Simulation summary

According to DFT (r2SCAN), Zr2TiZn5 (space group I4/mmm) has a colour CIELAB (L*) of 77, a colour CIELAB (a*) of 2, a colour CIELAB (b*) of 2 and a colour CIELAB (C*) of 3.
According to DFT (r2SCAN), Ni5Al (space group P-62m) has a width of hyperbolic range of 0.00 eV and a mean interband ε2 from 800 to 2500 nm of 41.
According to r2SCAN+rVV10 with HSE06 band edges, Ti(0001) [P6_3/mmc] on a HfO2(110) [Fm-3m] substrate (remark: this method failed a lab check: a barrier's change between two metals on one substrate) has an electron barrier of 0.78 eV and a hole barrier of 4.65 eV.
According to r2SCAN+rVV10, Tl4Sc3PaTe8 (space group No. 166) has a field gradient Vzz (Sc) of -0.77 ×10²¹ V/m², a field gradient's asymmetry (Sc) of 0.64, a quadrupole coupling size (Sc) of 4.11 MHz and a highest NQR line (Sc) of 0.843 MHz.
At the AM05 level, a (110)-oriented surface of Ca2CdSb2 (space group No. 62) (7.7-Å-thick slab) shows a surface electron affinity of 3.02 eV.
According to PBE0, the F_O–F_O pair in cubic yttrium(III) oxide has a transition level above valence band (+2/0) of 5.08 eV, a transition level above valence band (0/-1) of 5.60 eV and a transition level above valence band (-1/-2) of 5.98 eV.
At the DFT (r2SCAN) level, RuCuGa2 (space group No. 123) shows a quadrupole coupling size (Cu) of 20.1 MHz, a highest NQR line (Cu) of 10.1 MHz, a field gradient Vzz (Ga) of 0.37 ×10²¹ V/m², a field gradient's asymmetry (Ga) of 0.00, a quadrupole coupling size (Ga) of 1.53 MHz and a highest NQR line (Ga) of 0.765 MHz.
At the DFT (r2SCAN) level, NdZn3 (space group No. 62) shows an interband ε2 (3 eV) of 16 and an interband ε2 (5 eV) of 7.0.
According to DFT (r2SCAN), PdSbAs (space group No. 198) has a field gradient Vzz (Sb) of 7.67 ×10²¹ V/m², a field gradient's asymmetry (Sb) of 0.00, a quadrupole coupling size (Sb) of 101 MHz, a highest NQR line (Sb) of 30.2 MHz, a field gradient Vzz (As) of 3.27 ×10²¹ V/m² and a field gradient's asymmetry (As) of 0.00.
At the r2SCAN+rVV10, against HSE06's band edges level, Co on Sn's site in 4H-SnS2 (space group P63mc) shows a defect's donor level, below the conduction-band bottom of 1.24 eV, a defect's acceptor level, above the valence-band top of 0.91 eV, a defect's deepest level, from the nearer band edge of 0.91 eV, a peak of the defect's emission of 0.00 eV and a defect's classical barrier to capture of 0.00 eV.
According to DFT (PBEsol), Pt4Ag3Sn (space group No. 139) has an energy of formation of -0.15 eV per atom.
According to r2SCAN+U+rVV10 shifted to the HSE06 gap, MoBr2Cl3 (space group No. 2) has a refractive index at 589 nm (at 16° from c) of 1.84, a refractive index at 589 nm (at 37° from a) of 2.32 and a refractive index at 589 nm (at 10° from b) of 3.12.
According to HSE06+D3, a sheet of antimony(III) sulfide (space group No. 2) (1-layer slab) has a cleavage energy of 0.21 J/m².
At the DFT (r2SCAN) level, MoPt6Al (space group No. 123) shows a unscreened plasma energy of free electrons of 3.36 eV, a least unscreened plasma energy over polarisations of 2.56 eV, a sunlight absorbed by an opaque piece of 38 %, a daylight through a 10 nm film of 11 %, a width of hyperbolic range of 0.00 eV and a mean interband ε2 from 800 to 2500 nm of 42.
According to HSE06+D3, La2H2ClI3 (space group No. 156) (using the Y2H2ClI3 cell parameters) has a lowest optical phonon at the zone centre (negative if imaginary) of 14.61 cm⁻¹.
According to r2SCAN+rVV10 and r2SCAN, AgIn2PSe2 (space group No. 119) has a largest shear thickness coupling k2 of 2.1 %, a largest clamped film e31f of 0.25 C/m² and a largest harvesting figure of 0.6 GPa.
According to DFT (r2SCAN), LaNiCuGaSn (space group No. 129) has an electrons per atom (filled shells, La 5d) of 2.2, a band centre from the Fermi level (filled shells, La 5d) of -2.38 eV, an electrons per atom (filled shells, La 4f) of 0.2, a band centre from the Fermi level (filled shells, La 4f) of -1.64 eV, an electrons per atom (filled shells, Ni 3d) of 8.9 and a band centre from the Fermi level (filled shells, Ni 3d) of -1.77 eV.
At the r2SCAN+U level, the (110) surface of Sr3Fe2WO9 (space group C2/m) (ending in half a plane of Fe over O (out of SrO3), half a plane of Fe, SrO2 (out of SrO3), half a plane of Fe and SrO) shows an empty surface states below conduction bottom of 0.40 eV and a tensile surface stress averaged over directions of -0.1 N/m.
When Fe3S (I-4) is measured, the longitudinal speed of sound is 5.482 km/s (tetragonal, magnetic, powder, 300 K, NRIXS with equation of state), the transverse speed of sound is 2.558 km/s (tetragonal, magnetic, powder, 300 K, NRIXS with equation of state) and the mean speed of sound is 2.88 km/s (tetragonal, magnetic, powder, 300 K, NRIXS). According to DFT (r2SCAN), Fe3S (space group No. 82) (remark: metallic, and in good metals electrons carry most of the heat) has a bulk over shear modulus of 3.87, a longitudinal sound speed of 5.25 km/s, a transverse sound speed of 2.30 km/s, a mean sound speed of 2.60 km/s, a Debye temperature of 335 K and a minimum lattice thermal conductivity of 1.0 W/(m K).
At the DFT (r2SCAN) level, CuAgSn4 (space group No. 15) shows an electrons per atom (filled shells, Sn 5p) of 2.5 and a band centre from the Fermi level (filled shells, Sn 5p) of -3.29 eV.
In the lab, VS (Pnma) shows a = 5.854, b = 3.31, c = 5.825 Å (diffraction, on the paper's own axes). In the lab, unstrained VS (phase not stated) shows a density of 4.89 g/cm³. At the DFT (PBEsol) level, VS (space group Pnma) (-1% biaxial strain in the (001) plane) shows a lattice constant a of 5.713 Å, a lattice constant b of 3.118 Å, a lattice constant c of 5.767 Å, a density of 5.366 g/cm³, a mean distance to the nearest neighbour of 2.298 Å and a shortest distance from S to its first shell of neighbours of 2.298 Å.
At the DFT (r2SCAN) level, a (100)-oriented surface of YAsS (space group No. 62) (outermost layer S, subsurface Y) shows a tensile surface stress averaged over directions of 2.7 N/m.
According to DFT (r2SCAN), Li8NbO6 (space group No. 2) has an elastic constant (C45) of 1.9 GPa, an elastic constant (C46) of -17.6 GPa and an elastic constant (C56) of -0.5 GPa.
According to r2SCAN+rVV10, BaLaCuTe3 (space group Pnma) (at 300 K) has a lattice thermal conductivity (a) of 0.93 W/(m K), a lattice thermal conductivity (b) of 1.8 W/(m K) and a lattice thermal conductivity (c) of 0.77 W/(m K).